DFT results

formula  symmetry  case  functional  theoretical VBM–CBM gap [eV]  experimental value
monoclinic Ca(SCN)₂  C2/m  start: r²SCAN  GW (G0W0@r2SCAN)  5.3  -
scheelite-type BaMoO₄  I4₁/a  -  HSE06@PBE  5.9  optical gap 4.47 eV (scheelite, powder, ball-milled 30 min at 850 rpm, crystallite size 27 nm, UV-Vis absorption)
MgTe  P63/mmc  -  hybrid DFT (HSE06)  1.5  MgTe (phase not stated): band gap 3.49 eV
orthorhombic PbZrO₃  Amm2  -1.5% biaxial strain in the (100) plane  HSE06@PBE  3.6  -
tetragonal Sr₈H₈I₅Br₃  P4mm  -  G0W0 with spin-orbit coupling  5.4  -
Re2AlSi  P4mm  -  DFT (r2SCAN)  0.0  -
B2 RuAl  Pm3̄m  at 2.5 GPa  DFT (r2SCAN)  0.0  RuAl (Pm-3m) at ambient pressure: band gap 0 eV (metallic, no gap)
rhombohedral PbSiC₂  R3m  -  GW (G0W0@PBE)  1.1  -
hexagonal RbCdAs  P6₃/mmc  -  hybrid DFT (HSE06)  0.5  -
NiAs-type SnCu  P6₃/mmc  +2% uniaxial strain along [0001]  DFT (r2SCAN)  0.0  -
trigonal Al₂BP₃  P3m1  -  SCAN  1.3  -
rhombohedral AgNO₃  R3c  -  hybrid DFT (HSE06)  3.5  -
zinc-blende ZnSe  F-43m  -  GW (G0W0@PBE)  2.4  band gap 2.58 eV (sphalerite, at Γ)
monoclinic W₂MoTe₆  Cm  -  r2SCAN+rVV10  1.0  -
2H-SnS2  P-3m1  -1% biaxial strain in the (0001) plane  r2SCAN+D3(BJ)  1.9  unstrained SnS2 (CdI2 type, berndtite, P-3m1): band gap 2.2 eV
tetragonal Al₂AsSb  P4̄m2  +1.5% biaxial strain in the (001) plane  DFT (LDA)  0.6  -